{"compound": "tetragonal lanthanum molybdenum oxide (La2MoO6)", "space_group": "I-42m", "measured": "band gap = 3.65 eV (powder, absorption edge from reflection spectrum)", "method": "HSE06", "calculated E_g [eV]": 4.9}
{"compound": "trigonal ordered In0.5Al1.5NAs", "space_group": "P3m1", "system": "at 5 gigapascals", "method": "rev-vdW-DF2", "calculated E_g [eV]": 0.0}
{"compound": "tetragonal copper tantalum vanadium sulfide (Cu6TaVS8)", "space_group": "P-4m2", "method": "HSE06", "calculated E_g [eV]": 2.2}
{"compound": "RhPtAl2", "space_group": "Cmmm", "method": "HSE06", "calculated E_g [eV]": 0.0}
{"compound": "hexagonal vanadium iron germanide (V2Fe3Ge)", "space_group": "P6_3/mmc", "method": "HSE06", "calculated E_g [eV]": 0.0}
{"compound": "orthorhombic Rb2Al2O(OH)6", "space_group": "Aea2", "method": "HSE06", "calculated E_g [eV]": 6.3}
{"compound": "malayaite (CaSnSiO5)", "method": "rVV10", "calculated E_g [eV]": 3.1}
{"compound": "orthorhombic strontium nitride (SrN6)", "space_group": "Fddd", "method": "HSE06", "calculated E_g [eV]": 5.0}
{"compound": "monoclinic ordered Ga0.75Al0.25P0.75Sb0.25", "space_group": "Cm", "method": "PBEsol", "calculated E_g [eV]": 0.6}
{"compound": "tetragonal Cu2InBSe4", "space_group": "I-4", "method": "HSE06", "calculated E_g [eV]": 1.8}
{"compound": "tetragonal Rb3O4F(110) surface", "space_group": "I4/mmm", "system": "slab thickness = 11.4 Å", "method": "HSE06", "remark": "doubtful", "calculated E_g [eV]": 0.3}
{"compound": "alpha-Pt2Si", "system": "+2.4% equibiaxial strain in (100)", "method": "HSE06", "calculated E_g [eV]": 0.0}